Calculated properties

Ba5Hf4KO18OsTc (P2/m) was studied in DFT (r2SCAN), where its highest magnetic moment on any atom equals 1.67 μB, its magnetic polarization J equals 0.00 T and its energy change from FM to the most stable non-FM ordering equals -48 meV per magnetic atom.
Within HSEsol, CaAg7BeIn23As16Se16 (P1) is found to have an E_form of -0.47 eV atom⁻¹.
TaPCl10 (P-1) was studied in r²SCAN+rVV10, where its hole effective mass at 5° from the b axis equals 2.7 m₀, its hole effective mass at 5° from the a* axis equals 7.3 m₀ and its hole effective mass perpendicular to the ab plane equals 19 m₀.
ordered Bi2TeO8ICl (Cc) was studied in DFT (r2SCAN), where its hole effective mass along c equals 2.5 m₀ and its effective mass of holes in the b direction equals 23 m₀.
Experiment gives unstrained TiO2 (P42/mnm) an electronic permittivity of 6.34 (average over crystal directions). Experiment gives unstrained TiO2 (anatase, I41/amd) a refractive index of 2.55 (visible). titanium dioxide(B) (+1% uniaxial strain along [010], other dimensions held) was studied in DFT (r2SCAN), where its lowest optical phonon frequency at Γ (imaginary shown as negative) equals 115.7 1/cm, its mean high-frequency relative permittivity equals 5.550 and its zero-frequency electronic refractive index (directional average) equals 2.356.
Within DFT (r2SCAN), Sr2Mg4Sn3Ge (P-4m2) is found to have an unscreened plasma energy of the conduction electrons of 4.32 eV, a smallest principal value of unscreened ħω_p of 0.76 eV, an energy of the lowest-lying plasmon of 11.85 eV, an opaque-surface solar absorptance α_sol of 48 %, a luminous transmittance of a 10 nm thick film of 24 % and a width of the energy range where the principal components of Re ε differ in sign of 1.04 eV.
HgPdY (P-62m) was studied in TM (remark: doubtful: it includes the strain energy of another functional's geometry), where its E_form equals -0.71 eV atom⁻¹.
Within time-dependent r²SCAN, Ca3MoO6 (P21/c) is found to have an energy loss at the strongest EEL peak by time-dependent density functional theory of 36.4 eV.